DFT results

DD-RSH-CAM run on Sr3In2P4 in Pnnm, point defect Li_Sr, site 4g at 0.29 0.2 0 finished: acceptor ionization energy (0/-) = 0.02 eV, (0/-) thermodynamic transition level below the conduction band edge = 1.41 eV
hybrid DFT (HSE06) run on β-Zn2P2O7 in C2/m, point defect Vac_O, site 8j at 0.22 0.15 0.22 (remark: further charges may be stable) finished: (2+/0) thermodynamic transition level above the valence band edge = 3.06 eV, (2+/0) thermodynamic transition level below the conduction band edge = 2.87 eV
DFT (r2SCAN) run on IrInGa in Pnma finished: ΔH_f = -0.4 eV per atom
DFT (r2SCAN) run on NaLiTe in Pnma finished: volume = 24 Å3/atom; vs experiment: volume = 25.07 Å³/atom (diffraction)
DFT (r2SCAN) run on CaLa3Mg4 in Pmmm finished: imaginary part of the dielectric constant due to interband transitions at 3 eV = 9.1, imaginary part of the dielectric constant due to interband transitions at 5 eV = 4.1
DFT (r2SCAN) run on langasite-type Sr3Al3NbSi2O14, at 300 K finished: median free path of the heat carriers = 14 nm, median group velocity of heat-carrying phonons = 2.9 km s⁻¹, median relaxation time τ of the heat carriers = 5.2 ps
r2SCAN+rVV10 run on TlLaBr in P-3m1 finished: Tl–Tl nearest-neighbor distance = 2.91 Å, minimum La–Br interatomic distance = 3.14 Å
DFT (r2SCAN) run on YbFeGe in C2/m finished: density of states at the Fermi level = 1.09 per eV per atom
DFT (r2SCAN) run on Co73B22P5 metallic glass (remark: a learned potential made the glass) finished: density = 8.120 g/cc, average coordination number = 12.035, average nearest-neighbor bond length = 2.377 Å, ΔE_form = -0.023 eV per atom
DFT (r2SCAN) run on Gd2Mo2O7 in Fd-3m (remark: the magnetic order is undecided) finished: highest magnetic moment on any atom = 6.85 Bohr magnetons, saturation magnetic polarisation J_s = 1.51 T, magnitude of the spin polarization at the Fermi level = 100 %, min(E_non-FM) − E_FM = 0.0 meV per magnetic atom; vs experiment: ordered moment = 5.7 μB (pyrochlore, for Gd, saturation value, neutron diffraction), saturation moment per atom = 1.436 μB (cubic pyrochlore, powder, 2.5 K, magnetisation)
optB88-vdW run on tellurobismuthite (Bi2Te3) finished: elastic stiffness constant C33 = 29.7 GPa, elastic stiffness constant C44 = 19.2 GPa, elastic stiffness constant C66 = 23.2 GPa; vs experiment: C33 = 47.7 GPa (280 K, ultrasound), C44 = 25 GPa (Brillouin scattering near the c axis), C66 = 23.35 GPa (single crystal, 300 K, sound velocity)
DFT (r2SCAN) run on Ta2NbMo3 in P4/mmm finished: shear elastic modulus = 79.3 GPa, tensile modulus = 214 GPa, ν = 0.35, density = 12.3 g/cc, hydrostatic bulk modulus = 237 GPa, universal anisotropy index A^U = 0.62
DFT (r2SCAN) run on MgZnHfO4 in Imma finished: electric field gradient V_zz at Mg = 0.84 ×10²¹ V/m², EFG asymmetry parameter η at the Mg site = 0.20, magnitude of the Mg quadrupole coupling constant = 4.05 MHz, Mg NQR frequency ν_NQR (highest line) = 1.20 MHz, electric field gradient V_zz at Zn = -2.71 ×10²¹ V/m², EFG asymmetry parameter η at the Zn site = 0.79
DFT-PBEsol run on ordered Mg0.2Zn0.8S0.6Se0.4 in R3m finished: lowest optical-branch frequency at the BZ center (negative for an imaginary mode) = 38.34 1/cm, mean electronic dielectric constant ε_∞ = 6.105, directionally averaged lattice thermal conductivity κ_L at room temperature = 10.21 W/m·K, κ_lat ⊥ c at room temperature = 11.65 W/m·K, mean phonon thermal conductivity κ_ph at room temperature, excluding phonon-isotope scattering = 10.77 W/m·K, mean long-wavelength refractive index = 2.471
r2SCAN+U run on NaBa4U3O12 in Im-3m finished: U-projected spin moment magnitude from a calculation with spin-orbit coupling = 0.79 Bohr magnetons
DFT (r2SCAN) run on CrAu4 in C2/m (remark: doubtful: it includes the strain energy of another functional's geometry) finished: ΔH_f = -0.1 eV per atom